{"formula": "potassium manganese sulfide K2MnS2", "sg": "Ibam", "xc": "DFT (PBE)", "density [g/cm3]": 2.44, "energy relative to the most stable decomposition products [meV/atom]": -36, "E_coh [eV atom⁻¹]": 3.39}
{"formula": "CALGO (CaGdAlO4)", "sg": "C2/m", "xc": "DFT (PBE)", "atomic volume [A^3/atom]": 12}
{"formula": "CuAg3Br4", "sg": "Pm-3m", "xc": "HSEsol", "calculated bandgap [eV]": 1.7}
{"formula": "sodium amide (NaNH2)", "sg": "C2", "xc": "r2SCAN+D3", "calculated bandgap [eV]": 2.5}
{"formula": "calcium nickel germanide Ca4Ni3Ge", "sg": "P-3m1", "xc": "a learned potential, which relaxed it where DFT didn't", "MLFF-relaxed volume [A^3/atom]": 23.84, "formation energy after relaxation with a machine-learned potential only [eV atom⁻¹]": -0.133, "ML-predicted energy above hull at the ML-relaxed geometry [meV/atom]": 189}
{"formula": "cubic cesium strontium chloride", "case": "NM calculation", "xc": "DFT (r2SCAN)", "atomic volume [A^3/atom]": 36}
{"formula": "cadmium tin fluoride Cd2SnF6", "sg": "P-31m", "xc": "r2SCAN+rVV10", "density [g/cm3]": 5.38, "energy relative to the most stable decomposition products [meV/atom]": 108, "E_coh [eV atom⁻¹]": 3.66}
{"formula": "Rh-Pt-Al compound RhPtAl2", "sg": "P4/mmm", "xc": "RPBE", "electronic density of states near the Fermi level (within about 0.2 eV) [states/eV per atom]": 0.389, "avg. Fermi velocity vF [10⁵ m/s]": 5.846}
{"formula": "MoTe3SeI", "sg": "P-1", "xc": "rev-vdW-DF2", "density [g/cm3]": 6.11, "energy relative to the most stable decomposition products [meV/atom]": 29}
{"formula": "PZT 50/50 (Pb2ZrTiO6)", "sg": "P4mm", "case": "Cu_Pb center (site 2 of 2), 1 out of 6", "xc": "DFT (PBEsol)", "total spin moment ms of the cell [μB]": 1, "largest local magnetic moment (spin contribution) [μB]": 0.539}
{"formula": "Hg–O pair in the 800 nm Ga20In16N36 layer doped at 4×10¹⁷ cm⁻³", "xc": "VASP (PBE+U)", "log10 SRH carrier lifetime [s]": -4.28, "voltage at open circuit [V]": 1.44, "photovoltaic conversion efficiency [%]": 20.8, "log10(J_dark) [A/cm²]": -28.5}
{"formula": "Ti-Pt-Al compound TiPt2Al3", "sg": "Pn-3m", "xc": "r2SCAN, from the optical spectrum", "conduction-electron plasma energy [eV]": 3.14}
{"formula": "layered hexagonal MgMoN2", "case": "(0001) plane strained biaxially by +1%", "xc": "DFT (PBEsol)", "(0001) out-of-plane strain [%]": -0.340}
{"formula": "potassium ruthenium arsenide KRu2As2", "sg": "I4/mmm", "xc": "r2SCAN+rVV10", "density [g/cm3]": 6.18, "energy relative to the most stable decomposition products [meV/atom]": -56, "E_coh [eV atom⁻¹]": 4.55, "electronic DOS g(EF) [per eV per atom]": 0.48}
{"formula": "indium vanadate (InVO4)", "sg": "Cmcm", "xc": "DFT (r2SCAN)", "density [g/cm3]": 4.69, "energy relative to the most stable decomposition products [meV/atom]": -44, "E_coh [eV atom⁻¹]": 5.35, "measured": "InVO4 (phase not stated): density = 4.61 g/cm³ (crystalline phase)"}
{"formula": "tantalum oxytriiodide (TaOI3)", "sg": "C2/m", "xc": "DFT (r2SCAN)", "electronic dielectric constant": 6.14}
{"formula": "LaI", "sg": "P63/mmc", "xc": "DFT (PBEsol)", "atomic volume [A^3/atom]": 31, "measured": "volume = 32.46 Å³/atom (diffraction)"}
{"formula": "RbAl(SeO4)2", "sg": "P-1", "xc": "DFT (r2SCAN)", "atomic volume [A^3/atom]": 16}
{"formula": "La-Ir-In compound LaIrIn5", "sg": "P4/mmm", "xc": "DFT (r2SCAN)", "density [g/cm3]": 8.87, "energy relative to the most stable decomposition products [meV/atom]": -37, "E_coh [eV atom⁻¹]": 3.83, "electronic DOS g(EF) [per eV per atom]": 0.33}
{"formula": "eskolaite (chromia)", "case": "double counting: fixed, kelvin: 600", "xc": "PBEsol+DMFT at 600 K with a fixed double counting, paramagnetic", "energy gap from paramagnetic DMFT [eV]": 2.0, "largest long-time local moment (z component, paramagnetic DMFT) [μB]": 2.9, "largest single-axis instantaneous local moment from dynamical mean-field theory [μB]": 3.05, "measured": "Cr2O3 (eskolaite, R-3c): band gap = 3.5 eV"}
{"formula": "NaNCO", "sg": "R3m", "case": "(0001) plane strained biaxially by +0.75%", "xc": "DFT (PBEsol)", "remark": "without LO-TO splitting", "highest optical phonon frequency at Γ [cm^-1]": 2264}
{"formula": "cesium thallium tungsten bromide Cs2TlWBr6", "sg": "Fm-3m", "xc": "r2SCAN+rVV10", "density [g/cm3]": 5.16, "E_coh [eV atom⁻¹]": 3.33}
{"formula": "TaZrRuN3", "sg": "P-6", "xc": "AM05", "electronic density of states near the Fermi level (within about 0.2 eV) [states/eV per atom]": 0.597}
{"formula": "titanium tungsten aluminum carbide TiW3Al2C2", "sg": "P3m1", "xc": "DFT (r2SCAN)", "lowest ω_opt(Γ) (< 0 if imaginary) [cm^-1]": 65.66}